| Compound | Space group | System | Functional | Remark | Result | experiment |
|---|---|---|---|---|---|---|
| amorphous S₅₆Sb₄₄ | - | - | r2SCAN+rVV10 | a learned potential made the glass | vibrational entropy at 300 K 4.56 k_B per atom; zero-point energy 30.9 meV/atom | - |
| orthorhombic LaMgInSn | Pmmm | - | r2SCAN | - | energy above hull 81 meV/atom; cohesive energy 3.38 eV/atom; states at Fermi level 0.44 per eV per atom; unenhanced Sommerfeld coefficient 4.12 mJ/(mol K²); density 6.13 g/cm³; formation energy with spin-orbit coupling -0.557 eV/atom | - |
| hexagonal MnAl₅ | P6̄2m | - | PBEsol+DMFT | - | electronic heat capacity coefficient γ 5.658 mJ/(mol K²) | - |
| orthorhombic Ca₂Pd₃ | Immm | - | r2SCAN | - | energy above hull 7 meV/atom; cohesive energy 3.98 eV/atom; states at Fermi level 0.31 per eV per atom; unenhanced Sommerfeld coefficient 3.65 mJ/(mol K²); density 6.33 g/cm³ | - |
| orthorhombic La₂YRhAl₃Si₂ | Amm2 | - | r2SCAN | - | energy above hull 43 meV/atom; cohesive energy 4.98 eV/atom; states at Fermi level 0.33 per eV per atom; unenhanced Sommerfeld coefficient 7.11 mJ/(mol K²); density 5.27 g/cm³ | - |
| AgIn2AlO5 | P-6m2 | - | a learned potential, harmonic, on a structure that the potential relaxed and DFT didn't | - | ratio of the lowest phonon gap's upper edge to its lower (1 if there is no gap) by a learned potential 1; zero-point energy by a learned potential 67.8 meV per atom; vibrational entropy at 298 K by a learned potential 176.4 J/(mol K) | - |
| cubic CuSc₅Te₈ | F4̄3m | - | r2SCAN+rVV10 | - | isochoric heat capacity (50 K) 148 J/(mol K); isochoric heat capacity (100 K) 255 J/(mol K); isochoric heat capacity (200 K) 319 J/(mol K); isochoric heat capacity (298 K) 335 J/(mol K); isochoric heat capacity (600 K) 346 J/(mol K); isochoric heat capacity (1000 K) 347 J/(mol K) | - |
| orthorhombic V₂MoSi | Ama2 | - | r2SCAN | - | energy above hull 0.0 meV/atom; cohesive energy 5.43 eV/atom; states at Fermi level 0.52 per eV per atom; unenhanced Sommerfeld coefficient 4.92 mJ/(mol K²); density 7.02 g/cm³ | - |
| orthorhombic Hf₄Mn | Ibam | -0.5% biaxial strain in the (001) plane | PBEsol+DMFT | - | electronic heat capacity coefficient γ 19.180 mJ/(mol K²) | - |
| orthorhombic CrV₂CN₂ | Fmmm | +0.5% biaxial strain in the (001) plane | PBEsol+DMFT | - | electronic heat capacity coefficient γ 20.928 mJ/(mol K²) | - |
| SrTiAsF | P4/nmm | - | r2SCAN | - | energy above hull 42 meV/atom; cohesive energy 4.83 eV/atom; states at Fermi level 0.21 per eV per atom; unenhanced Sommerfeld coefficient 1.96 mJ/(mol K²); density 4.80 g/cm³ | - |
| Ba3NiRu2O9 | P63/mmc | - | r2SCAN+U | - | isochoric heat capacity (50 K) 63 J/(mol K); isochoric heat capacity (100 K) 150 J/(mol K); isochoric heat capacity (200 K) 253 J/(mol K); isochoric heat capacity (298 K) 304 J/(mol K); isochoric heat capacity (600 K) 352 J/(mol K); isochoric heat capacity (1000 K) 366 J/(mol K) | - |
| tetragonal SrCu₄Sn₂ | I4/mcm | - | r2SCAN, quasi-harmonic to first order, at constant pressure, with the electrons' part, if any | - | heat capacity at constant pressure at 300 K by r2SCAN 175.7 J/(mol K) | - |
| tetragonal LaNi₂P₂ | I4/mmm | - | PBEsol+DMFT | - | electronic heat capacity coefficient γ 4.865 mJ/(mol K²) | Sommerfeld coefficient = 7.4 mJ/(mol K²) (at low temperatures, from the heat capacity, on a polycrystal) |
| cubic VCu₃ | Fm3̄m | - | PBEsol+DMFT | - | electronic heat capacity coefficient γ 11.164 mJ/(mol K²) | - |
| tetragonal YNi₂Si₂ | I4/mmm | - | PBEsol | - | lowest optical phonon at the zone centre (negative if imaginary) 139.0 cm⁻¹; mean linear thermal expansion coefficient at 300 K 9.653 10⁻⁶/K; mean Grüneisen parameter at 300 K 1.670; heat capacity at constant pressure at 300 K 114.40 J/(mol K); entropy at 298.15 K 133.05 J/(mol K) | - |